DFT results

* Sc3Ni3In (No. 63): DFT-r2SCAN average volume per atom 17.0 Å³/atom
* CaMg2Ge2 (No. 139): DFT-r2SCAN average volume per atom 22.1 Å³/atom
* ordered GeSe0.5S0.5 (No. 26): DFT (LDA) (remark: doubtful: it relaxed to a cell whose proportions differ from the given one's by over 8%) average volume per atom 20.2 Å³/atom
* PbGe2SSe2 (No. 44), under an applied pressure of 6 GPa: LAK average volume per atom 23.8 Å³/atom
* ZrIr2Si2 (No. 129): DFT-r2SCAN average volume per atom 15.7 Å³/atom
* NaLaCu2I6 (R-3): vdW-DF-C09 (remark: doubtful: it relaxed to a cell whose proportions differ from the given one's by over 8%) average volume per atom 35.3 Å³/atom
* Sc2N (No. 166): rev-vdW-DF2 average volume per atom 15.7 Å³/atom
* V2Ru2CoNiPt2 (Pmmm), 2 + 2 superlattice: DFT-r2SCAN average volume per atom 12.9 Å³/atom
* Ta (tantalum) (No. 166): DFT-r2SCAN average volume per atom 18.6 Å³/atom; vs experiment: Ta (P-421m): volume 18.44 Å³/atom (295 K, diffraction)
* C12H6Br4O4S (C2/c): r²SCAN+rVV10 average volume per atom 13.6 Å³/atom
* ScCu2Al3 (P6/mmm): MS-B86bl average volume per atom 15.8 Å³/atom
* Mn4CoNi3 (No. 42): SevenNet-l3i5 (machine-learned potential) average volume per atom 11.1 Å³/atom